- rock-salt PbTe: DFT (PBEsol) (remark: without LO-TO splitting) highest zone-center phonon frequency 45 cm-1; vs lab value: highest zone-centre phonon 31.46 cm⁻¹ (rocksalt, 296 K, inelastic neutron scattering)
- alpha-Ti in P63/mmc, -2.4% biaxial strain in the (0001) plane: GFN1-xTB (tight binding) (remark: without LO-TO splitting) highest zone-center phonon frequency 306 cm-1
- RuTaSb in F-43m, cell parameters taken from ZrRuSb: PET-OMAD-S (machine-learned potential) (remark: without LO-TO splitting) highest zone-center phonon frequency 185 cm-1
- zinc-blende CdTe in F-43m, +2% (001) biaxial strain: DFT-LDA (remark: without LO-TO splitting) highest zone-center phonon frequency 146 cm-1; vs lab value: unstrained CdTe (F-43m): highest zone-centre phonon 141 cm⁻¹ (Raman scattering)
- Cs<sub>2</sub>Na<sub>3</sub>C<sub>2</sub>N<sub>7</sub> in Fmmm: r2SCAN meta-GGA (remark: without LO-TO splitting) highest zone-center phonon frequency 2160 cm-1
- WTiN in P4/nmm: DFT (PBEsol) (remark: without LO-TO splitting) highest zone-center phonon frequency 547 cm-1
- AgNi in I4<sub>1</sub>/amd: EAM (force field) (remark: without LO-TO splitting) highest zone-center phonon frequency 211 cm-1
- TlIF<sub>4</sub> in C2/m: HSE06 hybrid DFT (remark: without LO-TO splitting) highest zone-center phonon frequency 514 cm-1
- Al<sub>2</sub>CuAg in P-6m2: vdW-DF-C09 (remark: without LO-TO splitting) highest zone-center phonon frequency 297 cm-1
- B2 HgLu: PET-OMAD-S (machine-learned potential) (remark: without LO-TO splitting) highest zone-center phonon frequency 87 cm-1